With DFT (PBEsol), we obtain for B2 YTl a volume of 25.9 Å³/atom. As measured, it has a volume of 26.39 Å³/atom (diffraction).
With DFT (r2SCAN), we obtain for Ga (elemental gallium) in Cmce (remark: without LO-TO splitting) a highest zone-center phonon frequency of 241 cm-1. Experiment gives it a highest zone-centre phonon of 246 cm⁻¹ (Raman scattering).
With r2SCAN+rVV10, we obtain for NaMnHS in Cc a largest atomic moment of 3.44 μB, a magnetisation of 0.00 T and a lead of parallel spins over the best other order of -173.5 meV per magnetic atom.
Calculations on VMn2B4 in Immm with DFT (r2SCAN) yield a density of 5.94 g/cm³, an energy above competing phases of -13 meV/atom, a cohesive energy of 5.76 eV/atom and a states at Fermi level of 0.25 per eV per atom.